Computed values

Q: What does DFT (r2SCAN) give for ZrSi in Fm-3m?
A: The electron-phonon coupling constant λ is 0.183 and the average distance an electron travels between collisions at room temperature is 14.32 nm.

Task: estimate the an optimally tuned hybrid (PBE-based) result for ordered Ba0.8Sr0.2O in I4/m.
Answer: tuned fraction of short-range exact exchange 23.6 % and WF spread Ω for the orbital used to tune the hybrid 1.70 Å²

Q: What does hybrid DFT (HSE06) give for a N_{i} center in amorphous O66.67Zr33.33 (remark: this method missed its lab check; a learned potential made the glass)?
A: The σ[ε_vert(0→+1) − E_VBM] over sites is 0.37 eV, the σ[ε_vert(0→-1) − E_VBM] over sites is 0.36 eV, the σ[ε_vert(-1→0) − E_VBM] over sites is 0.39 eV, the σ[ε_vert(-2→-1) − E_VBM] over sites is 0.25 eV, the σ[ε_vert(-2→-3) − E_VBM] over sites is 0.20 eV and the σ[ε_vert(-3→-2) − E_VBM] over sites is 0.27 eV.

Task: estimate the DFT (r2SCAN) result for Zr6Os7Ga16 in Fm-3m.
Answer: Zr 4d orbital occupancy per atom 3.1, mean energy of the filled zirconium 4d states measured from the Fermi level -2.49 eV, Os 5d orbital occupancy per atom 7.2, mean energy of the filled osmium 5d states measured from the Fermi level -2.61 eV, Ga 4s orbital occupancy per atom 1.0 and mean energy of the filled gallium 4s states measured from the Fermi level -7.42 eV

Q: What does DFT (r2SCAN) give for Mg4CuAu2 in R-3m?
A: The hyperbolic bandwidth is 0.00 eV and the average interband contribution to Im(ε) in the 800–2500 nm range is 48.

Task: estimate the hybrid DFT (HSE06) result for the (O_{i}–O_{i}) defect complex in β-Ga2O3 (remark: O_i–O_i(-4) may not be converged).
Answer: charge-state transition level (2−/4−) referenced to the VBM 3.87 eV and charge-state transition level (2−/4−) under the CBM 0.31 eV

Q: What does DFT (r2SCAN) give for amorphous Si64Al36 oxide (remark: a learned potential made the glass)?
A: The energy of formation per atom is -2.946 eV/atom.

Task: estimate the r2SCAN with spin–orbit coupling result for p-type conduction in La2SiO4(CN2) in P-1.
Answer: Seebeck coefficient at room temperature and a carrier concentration of 1e+18 cm⁻³ 637 uV/K, Seebeck coefficient at room temperature and a carrier concentration of 1e+19 cm⁻³ 439 uV/K, Seebeck coefficient at room temperature and a carrier concentration of 1e+20 cm⁻³ 242 uV/K and Seebeck coefficient at room temperature and a carrier concentration of 1e+21 cm⁻³ 66 uV/K

Task: estimate the r2SCAN with spin–orbit coupling result for conduction electrons in In(TeO3)F in P2_1/c.
Answer: Seebeck coefficient at 600 K and a carrier concentration of 1e+18 cm⁻³ -683 uV/K, Seebeck coefficient at 600 K and a carrier concentration of 1e+19 cm⁻³ -485 uV/K, Seebeck coefficient at 600 K and a carrier concentration of 1e+20 cm⁻³ -289 uV/K and Seebeck coefficient at 600 K and a carrier concentration of 1e+21 cm⁻³ -108 uV/K

Task: estimate the SevenNet-0 (machine-learned potential) result for SrIrPd in Imma (on the lattice of SrIrNi).
Answer: Hill shear modulus 49.09 GPa, Hill Young's modulus E_H 134.9 GPa, isotropic Poisson ratio (VRH) 0.374, polycrystalline longitudinal elastic wave velocity v_l 4.568 km/s, S-wave velocity of the polycrystalline material 2.050 km/s and Debye temperature from elastic wave velocities 261.2 K

Q: What does DFT (r2SCAN) give for ScNi2Al5 in I4/mmm?
A: The CIE 1976 lightness is 76, the a* value is 3, the b* is -1 and the C* is 4.

Q: What does DFT (PBEsol) give for GdPt2Si2 in P4/nmm?
A: The lattice constant a is 4.171 Å and the unit cell dimension c is 9.792 Å.
In the lab, it shows a = 4.183, c = 9.813 Å (diffraction).